DFT results

Formula	Symmetry	Case	Method	Remark	Volume [Å^3/atom]	measured
wolframite-type ScNbO4	P2/c	-2% uniaxial strain along [001]	HSE06	-	11	-
LaPoCl	P4/nmm	-	r2SCAN+rVV10	-	30	-
TmCaCsCl<sub>6</sub>	P312	-	r2SCAN+rVV10	-	35	-
NbTe3	Cmcm	-	optB86b-vdW	-	26	-
In<sub>4</sub>AgNi	P4/mmm	at 6 GPa	BLYP	-	22	-
Hf<sub>2</sub>B<sub>3</sub>C	Imm2	-	LDA	-	9	-
AlZn<sub>2</sub>Mg<sub>3</sub>	Fd-3m	-	r2SCAN	-	18	-
Ni<sub>2</sub>Te<sub>3</sub>	R-3c	-	r2SCAN	-	22	-
BaNaB<sub>5</sub>O<sub>9</sub>	P2<sub>1</sub>/c	-	r2SCAN	-	12	-
VZr<sub>3</sub>Ta<sub>2</sub>N<sub>6</sub>	P-6m2	-	PET-OMat-S (machine-learned potential)	-	11	-
FeSi<sub>0.233</sub>Rh<sub>0.767</sub>	Pm-3m	disordered solid solution	r2SCAN	The cell didn't keep the structure that is given, since its atoms moved up to 1.5 Å from their sites and it was strained by 24%, so its values are those of a distorted form	13	-
NiPdAgIn	Pmmm	-	HSE06	-	16	-
Ga<sub>2</sub>Au<sub>5</sub>Ca<sub>2</sub>	P4/mmm	-	r2SCAN	-	20	-
SnGe2S3	Pnma	-	r2SCAN+rVV10	-	22	-
HgBe4Se2Te3	R3m	-	r2SCAN	-	23	-
La3Ta2As2N4	I4/mmm	-	r2SCAN	-	18	-
TiTl<sub>4</sub>O<sub>4</sub>	P2<sub>1</sub>/m	-	r2SCAN	-	22	-
Sn<sub>2</sub>AuMg<sub>4</sub>	Cmmm	-	r2SCAN	-	23	-
high-temperature clinoenstatite (MgSiO<sub>3</sub>)	-	-	r2SCAN	-	11	MgSiO3 (Pbca): volume = 10.42 Å³/atom (diffraction)
Ni<sub>2</sub>MnV<sub>3</sub>P<sub>6</sub>O<sub>24</sub>	P1	-	r2SCAN+U	-	12	-
PbTe<sub>2</sub>	Pa-3	-	r2SCAN+rVV10	-	38	-
GaBa<sub>11</sub>Sb<sub>9</sub>	Iba2	-	r2SCAN+rVV10	-	39	-
Cr2VTe4	C2/m	-	r2SCAN	-	25	-
ordered W<sub>0.25</sub>Mo<sub>0.75</sub>Fe<sub>2</sub>	R3m	-	r2SCAN	-	13	-
BaZnOSe	Cmcm	-	HSEsol	-	20	-
Al<sub>2</sub>N	I4<sub>1</sub>/amd	-	r2SCAN	-	14	-
Be2ZnHgS4	P-42m	-	PBEsol	-	18	-
NaGa2PSe2	I-4m2	-	r2SCAN+rVV10	-	24	-
VTa<sub>2</sub>N<sub>3</sub>	R32	-	PET-MAD-S 1.6 (machine-learned potential)	-	10	-
HfCr2	Cmcm	-	r2SCAN	-	16	-
UBa<sub>2</sub>O<sub>5</sub>	Pnma	-	r2SCAN+U	-	18	-
Cu<sub>2</sub>BiLiO<sub>4</sub>	P4/nmm	-	r2SCAN	-	12	-